formula	space group	case	observed	method	remark	result
LiCu3Be2	C2221	no spin	-	r2SCAN meta-GGA	-	formation energy -0.02 eV per atom
ZnTe	F-43m	-	bulk modulus 51 GPa (cubic ZnS type, mean cation polyhedral modulus, equals crystal's by symmetry)	DFT (PBEsol)	-	bulk modulus 51 GPa
Sb2O3	P21	-	Sb2O3 (phase not stated): band gap 4.2 eV	HSE06 hybrid DFT	-	calculated band gap 3.81 eV
Na2PdS2	Cmc21	-	-	r2SCAN+rVV10	-	static dielectric constant 10.4
tetragonal PbTiO3	P4mm	-	-	HSE06 hybrid DFT	-	calculated smallest direct gap 3.684 eV
LiZnP	F-43m	-	-	r2SCAN, with polar phonons by Feynman's polaron	-	mass of the electrons' large polaron 0.344 mₑ
K2(BF4)F	C2/m	no spin	-	r2SCAN+rVV10	-	calculated band gap 5.46 eV
ScAg2Zn3	P4/mmm	-	-	r2SCAN+rVV10, from the Fermi surface	-	mean plasma frequency 5.78 eV
HfTiC	R3m	-	-	DFT (PBEsol)	-	density of states within about 0.2 eV of the Fermi level 0.573 states/eV per atom; mean Fermi velocity 3.268 10⁵ m/s; shear modulus (Hill average) 81.98 GPa; Young's modulus (Hill average) 206.4 GPa; elastic constant C11 311.9 GPa; elastic constant C12 75.82 GPa
K2LiGaBi2	Ibam	-	-	r2SCAN+rVV10, Reuss's bound at 300 K	-	Reuss bulk modulus at 300 K by r2SCAN with dispersion forces 18.7 GPa
anti-CdI2-type Ta2C	-	+2% uniaxial strain along [0001]	unstrained Ta2C (P-3m1): volume 13.77 Å³/atom (293 K, diffraction)	DFT (PBE)	-	volume 14.1 Å³ per atom
RuO2	P42/mnm	-	plasma energy 5.22 eV (Drude term of Drude-Lorentz fit, bulk), plasma energy 3.16 eV (in the basal plane, reflectivity)	DFT (PBEsol)	-	density of states within about 0.2 eV of the Fermi level 0.566 states/eV per atom; Drude plasma energy (mean over directions) 3.633 eV; Drude plasma energy (in the basal plane) 3.612 eV; Drude plasma energy (along c) 3.674 eV; resistivity times mean free path, ρλ (mean over directions) 11.73 10⁻¹⁶ Ω m²; resistivity times mean free path, ρλ (in the basal plane) 12.14 10⁻¹⁶ Ω m²
MnFeSb2	P-3m1	-	-	r2SCAN meta-GGA	the magnetic order is undecided	net magnetic moment 1.61 μB per atom
La2O2Te	I4/mmm	+3% biaxial strain in the (001) plane	unstrained La2O2Te (I4/mmm): a = 4.113, c = 13.08 Å (diffraction)	DFT (PBEsol)	-	lattice constant a 4.204 Å; lattice constant c 12.63 Å; density 6.505 g/cm³; mean distance to the nearest neighbour 2.628 Å; shortest distance from La to its first shell of neighbours 2.385 Å; longest distance from La to its first shell of neighbours 2.385 Å
LiScZrO4	P4322	-	-	HSE06 hybrid DFT	-	calculated band gap 5.32 eV
CuSe	F-43m	-	CuSe (P63/mmc): formation enthalpy -33.5 kJ/mol (powder, 298.15 K, EMF)	r2SCAN meta-GGA	-	formation energy -0.19 eV per atom
CsSbS2	C2/c	-	-	a fit to the RPA's screening (on r2SCAN's bands)	-	inverse range of the screening 1.12 Å⁻¹
Ba(SCN)Cl	P21/m	-	-	HSE06 hybrid DFT	-	calculated least direct gap 5.37 eV
Ba2AsBr	R-3m	-	-	r2SCAN+rVV10, under hydrostatic pressure	-	bulk modulus under hydrostatic pressure 29 GPa
Sr4S3O	Pm-3m	-	-	DFT (PBEsol)	-	bulk modulus 58 GPa
wurtzite MgTe	-	-	band gap 3.49 eV (β, wurtzite, direct)	HSE06@PBE	-	calculated smallest direct gap 3.280 eV
MnCoP	Pnma	transition: Curie	-	r2SCAN disordered spins	-	mean-field Curie temperature from disordered spins 1445 K
MgGeN2	R3m	-2.4% biaxial strain in the (0001) plane	unstrained MgGeN2 (Pna21): density 4.41 g/cm³ (X-ray density, X-ray powder diffraction)	DFT (PBEsol)	-	lattice constant a 3.123 Å; lattice constant c 16.36 Å; density 4.507 g/cm³; mean distance to the nearest neighbour 1.858 Å; shortest distance from Ge to its first shell of neighbours 1.751 Å; longest distance from Ge to its first shell of neighbours 1.962 Å
ZnTh2TiP2N8	C2	-	-	r2SCAN meta-GGA	-	density 7.33 g/cm³; cohesive energy 5.75 eV/atom
LiYPtSn	F-43m	-	-	r2SCAN meta-GGA	-	net magnetic moment 0.00 μB per atom
BaSbO3	R-3	-	-	HSE06 hybrid DFT	-	formation energy -2.01 eV per atom
LiSbO2	R-3m	-	-	DFT (PBE)	-	lowest optical phonon at the zone centre (negative if imaginary) -206.5 cm⁻¹
wurtzite CuI	P63mc	-	CuI (zincblende, F-43m): Debye temperature 181 K	DFT (PBEsol)	-	elastic Debye temperature 186.4 K
YScAl2N4	R-3m	substitutional S on the N site (S(N)) (next to 3 Al and 3 Y), 1 in 16	-	DFT (PBEsol)	-	lattice constant a 3.132 Å; lattice constant c 30.58 Å; mean distance from the doped site to its 6 nearest neighbours 2.411 Å; change in volume per atom 3.068 %
BaCu2Sn2	I4/mmm	-	-	r2SCAN meta-GGA	-	density 6.96 g/cm³; cohesive energy 3.63 eV/atom; states at Fermi level 0.371 per eV per atom
WMoSe4	C2/m	sheet, 3 layers	-	PBE+D3(BJ)	-	cleavage energy 0.60 J/m²
HgCdS2	P3m1	on the lattice of HgZnS2	-	DFT (PBEsol)	-	calculated smallest direct gap 0.265 eV